{"compound": "Nb10V14GaSn7H2", "space_group": "Pmmm", "method": "DFT (r2SCAN)", "ΔE_f [eV/atom]": -0.16}
{"compound": "neodymium orthoferrite", "space_group": "Pnma", "method": "r2SCAN+U and HSE06", "ε_∞": 5.13, "lattice contribution to the permittivity ε_latt": 19.4, "optical index n": 2.27, "birefringence Δn": 0.027, "reflectance R (hν < E_g)": 0.150, "electronic dipole polarizability [Å³ per formula unit]": 8.26, "experiment": "electronic permittivity 5.36 (orthorhombic perovskite, single crystal, along a, 300 K, IR reflectivity above phonon frequencies), size of the birefringence 0.08 (single crystal, at 0-2.0 THz, between a and c axes, negligible temperature dependence, THz time-domain spectroscopy)"}
{"compound": "Pb0.733In0.267Te", "space_group": "Fm-3m", "system": "random alloy", "method": "r2SCAN+rVV10", "average Pb–Te nearest-neighbor distance [Å]": 3.23, "average In–Te nearest-neighbor distance [Å]": 3.15}
{"compound": "Ag5PdAl9", "space_group": "R3", "system": "+3.6% biaxial strain in the (10-10) plane", "method": "DFT (LDA)", "mean density of states in a window of roughly ±0.4 eV centred on E_F [states/eV per atom]": 0.327}
{"compound": "Ti4SiC5", "space_group": "R3m", "method": "MS1", "mean density of states in a window of roughly ±0.2 eV centred on E_F [states/eV per atom]": 0.573}
{"compound": "C22H22Ag2N8O6S2", "space_group": "P-1", "method": "r2SCAN+rVV10", "calculated bandgap [eV]": 2.88}
{"compound": "SrPd2Ag2Al", "space_group": "Cmmm", "method": "DFT (r2SCAN)", "unscreened intraband plasma energy [eV]": 5.66, "smallest principal value of unscreened ħω_p [eV]": 4.55, "negative of the ratio of the real to the imaginary part of the permittivity at 633 nm": 0.56, "solar absorptivity of the opaque material [%]": 33, "visible light transmittance of a 10 nm film [%]": 36, "energy width ΔE of the hyperbolic window [eV]": 0.00}
{"compound": "Rb2LiPuBr5", "space_group": "Cmc21", "method": "r2SCAN+rVV10", "volume magnetization μ_0M [T]": 0.24, "spin polarization at the Fermi level [%]": 100}
{"compound": "HfFeIrAl", "space_group": "F-43m", "method": "DFT (r2SCAN)", "maximum thickness-shear electromechanical coupling coefficient k² [%]": 0.3, "maximum clamped-film piezoelectric constant e_31,f [C/m²]": 0.41, "energy harvesting figure of merit in the optimum orientation [GPa]": 0.45}
{"compound": "InAlS3", "space_group": "P2_1/m", "method": "r2SCAN+rVV10", "valence-band density-of-states effective mass [m_e]": 4.0, "effective DOS N_v (T = 300 K) [cm^-3]": 2e+20, "valence-band separation E_v1 − E_v2 [eV]": 0.01}
{"compound": "Cs3Pb2Br3Cl4", "space_group": "Immm", "method": "r2SCAN shifted to the HSE06 gap + spin-orbit coupling", "long-wavelength refractive index": 1.95, "ε_∞": 3.81, "n(589 nm)": 2.14, "birefringence Δn at long wavelengths": 0.128, "589 nm birefringence": 0.281, "photon energy at which the direct absorption coefficient reaches 1 μm⁻¹ [eV]": 1.84}
{"compound": "CrAu14Sn", "space_group": "Amm2", "method": "DFT (r2SCAN)", "N_3d(E_F) of Cr in states/(eV·Cr atom)": 0.52, "N_5d(E_F) of Au in states/(eV·Au atom)": 0.094, "N_5s(E_F) of Sn in states/(eV·Sn atom)": 0.093, "N_5p(E_F) of Sn in states/(eV·Sn atom)": 0.53}
{"compound": "KBa4As3O", "space_group": "I4/mcm", "method": "r2SCAN+rVV10 shifted to the HSE06 gap", "index of refraction at 589 nm for light polarized perpendicular to the c-axis": 2.97, "c-axis refractive index at 589 nm": 2.91}
{"compound": "Ruddlesden–Popper Sr3V2O7", "space_group": "I4/mmm", "system": "at 4.5 GPa", "method": "DFT (r2SCAN)", "mean density of states in a window of roughly ±0.4 eV centred on E_F [states/eV per atom]": 0.330, "spin polarization P close to the Fermi level [%]": 88.91, "largest single-site spin moment (m_max) [μ_B]": 0.997}
{"compound": "BaAu2S2", "space_group": "I4_1/amd", "system": "holes", "method": "r2SCAN + spin-orbit coupling", "Seebeck coefficient at 900 K and a carrier concentration of 1e+18 cm⁻³ [μV K⁻¹]": 721, "Seebeck coefficient at 900 K and a carrier concentration of 1e+19 cm⁻³ [μV K⁻¹]": 523, "Seebeck coefficient at 900 K and a carrier concentration of 1e+20 cm⁻³ [μV K⁻¹]": 325, "Seebeck coefficient at 900 K and a carrier concentration of 1e+21 cm⁻³ [μV K⁻¹]": 139}
{"compound": "C5H4O2N4", "space_group": "P-1", "method": "r2SCAN+rVV10", "elastic constant C24 [GPa]": 2.6, "elastic constant C25 [GPa]": -3.4, "elastic constant C26 [GPa]": 0.9, "elastic constant C34 [GPa]": -18.3, "elastic constant C35 [GPa]": -23.5, "elastic constant C36 [GPa]": 9.0}
{"compound": "Fm-3m aluminum(100)/Cmcm titanium disilicide (010)", "method": "r2SCAN+rVV10", "ideal work of separation (W_sep) [J/m²]": 2.79, "shortest interatomic distance across the interface [Å]": 2.65, "work function difference (Al minus TiSi2) [eV]": 0.569}
{"compound": "InGaAl8As4Sb6", "space_group": "Pm", "method": "WC", "average volume per atom [A^3/atom]": 27.0}
{"compound": "MoP", "space_group": "I41md", "system": "(110) surface, 7.9 Å film", "method": "hybrid DFT (HSE06)", "vacuum work function [eV]": 4.45}
{"compound": "barium aluminum niobate", "space_group": "Fm-3m", "system": "H in an interstitial position", "method": "r2SCAN with HSE06 band edges", "remark": "further charges may be stable", "ZPL position for hole capture by a center of charge 0 [eV]": 3.67, "reorganisation energy λ for hole capture by a centre of charge 0 [eV]": 0.91, "mean phonon energy ħω for hole capture at q = 0 [meV]": 78, "lower-bound estimate of the Huang–Rhys parameter S for hole trapping in charge state 0": 11.6, "classical hole capture barrier (q = 0) [eV]": 2.09, "E_em (radiative h⁺ capture, initial charge 0) [eV]": 2.76}
{"compound": "amorphous hafnium-silicon-oxygen (16.7 at.% Hf, 16.7 at.% Si and 66.7 at.% O)", "system": "Fe incorporated on the Hf site", "method": "hybrid DFT (HSE06)", "remark": "this method missed its lab check; a learned potential made the glass", "σ of the vertical level E − E_V over sites, q = +1 → 0 [eV]": 0.81, "σ of the vertical level E − E_V over sites, q = 0 → -1 [eV]": 0.37, "σ of the vertical level E − E_V over sites, q = -1 → -2 [eV]": 0.36, "σ of the vertical level E − E_V over sites, q = -2 → -1 [eV]": 0.68, "σ of the vertical level E − E_V over sites, q = -3 → -2 [eV]": 0.70}
{"compound": "ZrIr", "space_group": "Cmcm", "method": "DFT (r2SCAN)", "L*": 77, "CIELAB red-green coordinate a*": 1, "colour coordinate b*": 3, "metric chroma C*_ab": 3}
{"compound": "Ni2RuInB", "space_group": "P4/mmm", "method": "DFT (r2SCAN)", "L*": 78, "CIELAB red-green coordinate a*": 0.00, "colour coordinate b*": 9, "metric chroma C*_ab": 9}
{"compound": "P6_3/mmc Mo2GaC(0001)/R-3m thorium(IV) nitride (0001)", "method": "r2SCAN+rVV10", "shortest interatomic distance across the interface [Å]": 2.09, "interfacial dipole [eV]": 1.86}
{"compound": "Ba3MgSb2O9", "space_group": "P-3m1", "system": "at 300 K", "method": "DFT (r2SCAN)", "100 × F_cubic/F_harmonic at classical thermal displacements": 15, "percentage contribution of four-phonon processes to the scattering of heat-carrying phonons": 5, "percent of lattice heat conduction due to interband phonon tunneling": 7}
{"compound": "CrC2", "space_group": "P6/mmm", "method": "MACE-MPA-0 (machine-learned potential)", "remark": "not the ground state", "ΔE_f [eV/atom]": 0.85}
{"compound": "Fe5Sn", "space_group": "P-3m1", "method": "DFT (r2SCAN)", "density of states at the Fermi energy [per eV per atom]": 0.56}
{"compound": "strontium chromate", "space_group": "I4_1/a", "system": "O self-interstitial, in the growth that favours it most", "method": "r2SCAN with HSE06 band edges", "remark": "further charges may be stable", "formation energy in the +1 charge state with the Fermi level at the valence band maximum [eV]": 1.63, "formation energy in the 0 charge state with the Fermi level at the valence band maximum [eV]": 2.74, "formation energy in the -1 charge state with the Fermi level at the valence band maximum [eV]": 6.10, "formation energy in the -2 charge state with the Fermi level at the valence band maximum [eV]": 9.34}
{"compound": "B1 silver chloride", "system": "(100) slab, AgCl-terminated, with AgCl beneath, from the bulk band edges", "method": "hybrid DFT (HSE06)", "surface electron affinity [eV]": 3.95, "experiment": "AgCl (Fm-3m): surface electron affinity 3 eV"}
{"compound": "MnIn2AlS6", "space_group": "C2/c", "method": "DFT (r2SCAN)", "K/μ": 2.52, "longitudinal wave speed c_L [km/s]": 5.20, "transverse speed of sound [km/s]": 2.65, "Debye-averaged speed of sound [km/s]": 2.97, "Θ_D [K]": 319, "minimum lattice thermal conductivity [W m⁻¹ K⁻¹]": 0.76}
{"compound": "Nb5W3", "space_group": "R-3m", "system": "(01-18) slab", "method": "DFT (r2SCAN)", "vacuum work function [eV]": 4.62}
{"compound": "In5Ga3Se7S", "space_group": "P3m1", "system": "at 1 GPa", "method": "HSE06+D3", "average volume per atom [A^3/atom]": 26.7}